Calculated properties

1. tantalum tungsten nitride (TaW<sub>2</sub>N<sub>3</sub>) (No. 8): DFT-PBEsol lowest optical phonon at the zone centre (negative if imaginary) 133.2 cm⁻¹, electron-phonon coupling constant λ 1.060, electrons' mean free path at 300 K 2.893 nm
2. silver magnesium indium telluride (AgMgInTe<sub>3</sub>) (No. 8): DFT-PBEsol energy of formation -0.41 eV per atom
3. ScInSe2 (R-3m): DFT (r2SCAN) density 5.17 g/cm³, cohesive energy 4.23 eV/atom
4. C-Si-H glass (46 at.% Si and 7 at.% H, balance C, density 2.672 g/cm³): r2SCAN+rVV10 (remark: a learned potential made the glass) electronic dielectric constant 7.49, static dielectric constant 11.9
5. calcium magnesium oxide (Ca<sub>2</sub>MgO<sub>3</sub>) (No. 164), lithium substitutional on magnesium (Li<sub>Mg</sub>): r2SCAN with HSE06 band edges (remark: further charges may be stable) transition level above valence band (0/-1) 1.05 eV, transition level below conduction band (0/-1) 4.68 eV
6. fcc Cu(111)/rhombohedral MoS<sub>2</sub>(0001) interface: r2SCAN+rVV10 with HSE06 band edges (remark: this method failed a lab check: a barrier's change between two metals on one substrate) electron barrier 0.42 eV, hole barrier 0.99 eV
7. cadmium zirconium tungsten oxide (CdZrWO<sub>6</sub>) (No. 102): DFT (r2SCAN) electrons per atom (filled shells, O 2p) 4.9, band centre from the valence band top (filled shells, O 2p) -2.57 eV
8. cesium lithium palladium hydride (CsLiPdH<sub>2</sub>) (No. 107): hybrid DFT (HSE06) calculated smallest direct gap 1.164 eV
9. β-PbO (Pbcm): DFT (r2SCAN) shear modulus 11 GPa, Young's modulus 28 GPa
10. calcium magnesium bismuth antimonide (Ca<sub>2</sub>MgBiSb) (No. 36), free holes: HSE06 + SOC Seebeck coefficient at 600 K (doping 1e+18 per cm³) 276 μV/K, Seebeck coefficient at 600 K (doping 1e+19 per cm³) 218 μV/K, Seebeck coefficient at 600 K (doping 1e+20 per cm³) 98 μV/K
11. Sc<sub>3</sub>AgAl<sub>3</sub>Sn<sub>2</sub> intermetallic (No. 189): DFT (r2SCAN) calculated band gap with spin-orbit coupling 0.00 eV
12. Mg8Pt2Si (Immm): DFT (r2SCAN) mean Bader basin volume (Mg) 6.8 Å³, mean Bader basin volume (Pt) 51.3 Å³, mean Bader basin volume (Si) 45.7 Å³
13. YPd<sub>2</sub> intermetallic (No. 63): DFT (r2SCAN) mean Bader charge (Y) 1.69 e, mean Bader charge (Pd) -0.85 e
14. strontium zinc bismuth phosphide (Sr<sub>2</sub>ZnBiP) (No. 11), phosphorus vacancy (V<sub>P</sub>): r2SCAN+rVV10 with HSE06 band edges (remark: further charges may be stable) transition level above valence band (+1/0) 0.83 eV, transition level below conduction band (+1/0) 0.01 eV
15. Ba6Mg7H26 (Immm): DFT (r2SCAN) electronic permittivity 4.11, ionic permittivity 9.72, refractive index 2.03, birefringence 0.023, reflectance below the gap 0.115, electronic polarisability 62.3 Å³ per formula unit
16. scandium gold silicide (ScAu<sub>4</sub>Si<sub>2</sub>) (No. 65): DFT (r2SCAN) volume 17.6 Å³ per atom
17. CuIn<sub>3</sub>P<sub>2</sub>Te<sub>2</sub> (No. 115): r2SCAN+rVV10 field gradient Vzz (Te) -26.4 ×10²¹ V/m², field gradient's asymmetry (Te) 0.16
18. Sr<sub>3</sub>Ge<sub>2</sub>B<sub>6</sub>O<sub>16</sub> (No. 2), lithium substitutional on strontium (Li<sub>Sr</sub>), site at 0 0 0, multiplicity 1, Wyckoff letter a: r2SCAN with HSE06 band edges (remark: further charges may be stable) unpaired electrons (charge 0) 1, unpaired electrons (charge -1) 0.00
19. lithium calcium plutonium telluride (LiCa<sub>2</sub>PuTe<sub>4</sub>) (No. 10): r2SCAN+rVV10 sizes of spin moments (with spin-orbit coupling, Pu) 4.77 μB
20. Mg<sub>4</sub>Ag<sub>5</sub>Al intermetallic (No. 123): DFT (r2SCAN) bulk modulus 77 GPa
21. ScSb3Se4S2 (Pm): r2SCAN+D3(BJ) mean distance from S to its 6 nearest neighbours 2.892 Å
22. Ba<sub>5</sub>AuZn<sub>4</sub> intermetallic (No. 123): r2SCAN+rVV10+SOC density of states within about 0.2 eV of the Fermi level 0.847 states/eV per atom
23. LuScS<sub>2</sub>Br<sub>2</sub> (No. 25), 2D form, 1L: r2SCAN+D3(BJ) cleavage energy 0.23 J/m²
24. lanthanum vanadium fluoride (LaVF<sub>5</sub>) (No. 15): r2SCAN+U gap slope with pressure -5.4 meV/GPa, calculated gap slope with log volume 0.43 eV, calculated least direct gap slope with log volume 0.37 eV, log moment slope with log volume 0.02, hydrostatic bulk modulus 80.3 GPa
25. In<sub>3</sub>SbO<sub>7</sub> (No. 63): DFT (r2SCAN) nearest neighbours (Sb–O) 1.95 Å, nearest neighbours (In–O) 2.13 Å
26. gadolinium boride (GdB) (No. 166): r2SCAN+rVV10 exfoliation energy 113.63 meV/Å²
27. aluminum tin oxide (Al<sub>2</sub>SnO<sub>5</sub>) (No. 58): hybrid DFT (HSE06) density 4.198 g/cm³, mean distance to the nearest neighbour 1.850 Å, lattice constant a 8.054 Å, lattice constant b 8.449 Å, lattice constant c 5.876 Å, mean distance from the Sn site to its 4 nearest neighbours 1.922 Å
28. cadmium mercury zinc selenide (CdHgZn<sub>2</sub>Se<sub>4</sub>) (No. 156): DFT (r2SCAN) calculated smallest direct gap 0.589 eV
29. barium ytterbium copper oxide (BaYb<sub>2</sub>CuO<sub>5</sub>) (No. 62): HSEsol lattice constant a 11.924 Å, lattice constant b 5.549 Å, lattice constant c 6.999 Å [expt.: a = 12.065, b = 5.615, c = 7.057 Å (diffraction, on the paper's own axes)]
30. Na2Si2O5 (Pbcn), at 300 K: DFT (r2SCAN) median speed (heat carriers) 2.8 km/s
31. cesium cobalt bromide (Cs<sub>2</sub>CoBr<sub>4</sub>) (No. 11): r2SCAN+U+rVV10 energy of formation -1.51 eV per atom
32. SrS<sub>4</sub>O<sub>13</sub> (No. 15): DFT (r2SCAN) energy of formation -1.60 eV per atom